Calculated properties

Sr2Ni3PtSb4 in No. 115; DFT (r2SCAN); plasma energy 3.90 eV; root-mean-square Fermi velocity 4.66 ×10⁵ m/s; figure of merit ρ_0λ 16.6 ×10⁻¹⁶ Ω m²; lowest plasma frequency ω_p 2.94 eV; largest intraband plasma frequency 4.30 eV; product of resistivity and electron mean free path along the most favourable axis 13.8 ×10⁻¹⁶ Ω m²
Na3As-type Na3Sb, free carriers (electrons); HSE06 with spin–orbit coupling; Seebeck coefficient at 600 K and a carrier concentration of 1e+18 cm⁻³ -305 μV/K; Seebeck coefficient at 600 K and a carrier concentration of 1e+19 cm⁻³ -134 μV/K; Seebeck coefficient at 600 K and a carrier concentration of 1e+20 cm⁻³ -44 μV/K
(100) zincblende ZnS surface in No. 216, terminated by half a layer of Zn, with S beneath, from the bulk band edges; DFT (r2SCAN); surface IP 5.81 eV; vs measured: ZnS (F-43m): surface ionisation energy 7.5 eV ((110) face, photoemission)
WMoSeS3 in P-6m2; DFT (r2SCAN) (remark: signs depend on the cell's orientation); d22 (SHG) -13.8 pm/V
Mn2AgAu8 in No. 12; DFT (r2SCAN); d ln M/d ln V 0.28; bulk modulus B 134 GPa
SrSn4SeS4 in No. 44; DFT (r2SCAN); V/N 25.9 Å³ per atom
Sr2MgPt4Ge3 in P-4m2; DFT (r2SCAN); absorptive part of the interband relative permittivity at 0.5 eV 77; absorptive part of the interband relative permittivity at 0.75 eV 45; absorptive part of the interband relative permittivity at 1 eV 27; absorptive part of the interband relative permittivity at 1.25 eV 18; absorptive part of the interband relative permittivity at 1.5 eV 16; absorptive part of the interband relative permittivity at 2 eV 10
CoMnTe6 in No. 148; DFT (r2SCAN); nearest-neighbour bond length d(Co–Te) 2.55 Å; nearest-neighbour bond length d(Mn–Te) 2.85 Å
CdIn4As4Se in No. 160; r2SCAN+rVV10; energy separation ΔE to the next valence band 0.00 eV
Cs2CuMnBr6 in No. 129; r2SCAN+U+rVV10 shifted to the HSE06 gap; calculated excess of the optical onset over the energy gap 0.17 eV; direct absorption edge (α = 10 μm⁻¹) 1.43 eV; optical absorption coefficient for vertical transitions at a wavelength of 589 nm 26 per μm; ideal solar cell efficiency for a 0.5 μm thick absorber with direct absorption only 27.9 %
FeGa3 in No. 136, p-type conduction; HSE06 with spin–orbit coupling; Seebeck coefficient at 300 K and a carrier concentration of 1e+18 cm⁻³ 595 μV/K; Seebeck coefficient at 300 K and a carrier concentration of 1e+19 cm⁻³ 397 μV/K; Seebeck coefficient at 300 K and a carrier concentration of 1e+20 cm⁻³ 207 μV/K; Seebeck coefficient at 300 K and a carrier concentration of 1e+21 cm⁻³ 64 μV/K
Nd(SO4)(OH) in P21/c, H vacancy; r2SCAN with HSE06 band edges; 0–0 transition energy for electron capture starting from charge state 0 5.04 eV; lattice relaxation energy for electron capture by the 0 charge state 1.62 eV; mean phonon energy E_ph for capture of an electron by the 0 charge state 54 meV; lower bound on the Huang–Rhys factor S for electron capture in charge state 0 29.8; classical activation energy for non-radiative electron capture by a centre of charge 0 1.81 eV; luminescence band maximum for radiative capture of an electron by the defect with charge 0 3.42 eV
CaRhSi in P4/nmm; DFT (r2SCAN); V/N 19.5 Å³ per atom
PtAg2Au9 in No. 123; DFT (r2SCAN); absorptive part of the interband relative permittivity at 3 eV 7.6; absorptive part of the interband relative permittivity at 5 eV 4.9
rocksalt RbF; HSEsol; calculated minimum direct band gap 7.80 eV; vs measured: band gap 10.3 eV (NaCl structure)
ZnSnAs2 (101) deposited on MoSe2 (0001); r2SCAN+rVV10 with HSE06 band edges; valence band offset ΔE_v (positive if lower in MoSe2) 0.34 eV; conduction band offset ΔE_c (positive if lower in MoSe2) -0.42 eV
Mn2Fe3AlB4 in No. 47; DFT (r2SCAN); net magnetic moment μ 0.92 μ_B/atom
Hf2TaTe6 in No. 12; r2SCAN+rVV10; volume-specific absorption cross-section σ_abs/V of a small sphere in H₂O (400–700 nm) 18 μm²/μm³; volume-specific absorption cross-section σ_abs/V of a small sphere in H₂O (700–1350 nm) 7.2 μm²/μm³
α-Tb2S3, chlorine incorporated on the sulfur sublattice, 4c position, (x, y, z) = (0.27, 0.25, 0.2), growth chemical potentials minimizing the defect's E_form; r2SCAN with HSE06 band edges (remark: Its formation energy is below zero at every Fermi level, so either the crystal takes up this defect in bulk, or a competing phase that would limit it isn't listed); defect formation energy ΔH_D,q (q = +1, E_F = E_V) -1.79 eV; defect formation energy ΔH_D,q (q = 0, E_F = E_V) -0.49 eV
Ac3Zn2MnO9 in No. 164; hybrid DFT (HSE06); calculated band gap E_g 0.00 eV
HfZrVN2 in No. 160; HSEsol; calculated band gap E_g 0.00 eV
BaNd2PdO5 in No. 127, at T = 300 K; DFT (r2SCAN); lattice contribution to the thermal conductivity 3.0 W/(m K); lattice thermal conductivity κ_pure of isotopically pure material 3.1 W/(m K); lattice thermal conductivity at a grain size of 100 nm 2.5 W/(m K); phononic thermal diffusivity 1.3 mm²/s; C_V/V 2.33 MJ/(m³ K); anharmonic phonon linewidth as a percentage of phonon frequency (weighted by heat capacity) 2.8
Li7CmO6 in P1; r2SCAN shifted to the HSE06 gap; refractive index at 589 nm nearly normal to the ac plane 1.72; refractive index (589 nm, 41° from c) 1.90; real part of the refractive index at 589 nm with the electric field 41° off the a axis 2.01
RuNiAl in No. 156; DFT-PBEsol; elastic stiffness constant C12 135.6 GPa; elastic stiffness constant C13 106.0 GPa; elastic stiffness constant C33 370.2 GPa; elastic stiffness constant C44 85.01 GPa; polycrystalline Poisson's ratio ν (Hill average) 0.284; longitudinal wave velocity of the polycrystalline aggregate 6.360 km/s
PbSbO(PO4) in P-1; DFT (r2SCAN); energy separation ΔE to the next valence band 0.78 eV
TiMoSi in No. 62; DFT (r2SCAN); unscreened Drude plasma energy 3.21 eV; lowest bare plasma energy over all polarisations 2.93 eV; lowest plasmon excitation energy 20.43 eV; opaque-surface solar absorptance α_sol 43 %; VLT (10 nm film) 18 %; spectral width of the indefinite-permittivity range 0.00 eV
Pd5InAl2 in No. 139; DFT (r2SCAN); second-order elastic constant C11 218 GPa; second-order elastic constant C12 123 GPa; second-order elastic constant C13 140 GPa; second-order elastic constant C33 187 GPa; second-order elastic constant C44 67.9 GPa; second-order elastic constant C66 55.0 GPa
SrPbSn2O6 in No. 146, -0.8% uniaxial deformation along [0001]; DFT-PBEsol; min. optical phonon freq. at Γ (imag. as negative) 89.58 1/cm; orientationally averaged electronic relative permittivity ε_r,∞ 4.804; mean long-wavelength refractive index 2.192; optical birefringence (extraordinary minus ordinary) -0.013
TaPd2Cu in No. 139; DFT (r2SCAN); bulk elastic modulus 218 GPa
CuIn5S8 in No. 216, at T = 600 K; DFT (r2SCAN); frequency at 50% cumulative lattice thermal conductivity 31 1/cm; frequency at 90% cumulative lattice thermal conductivity 95 1/cm
Ca2FeWO6 in No. 2; r2SCAN+U; energy separation to the next valence band of the same spin 1.15 eV
C18H14O2Se2 in P-1, on the lattice of C18H14O2S2; r2SCANh; calculated direct gap E_g,dir 1.732 eV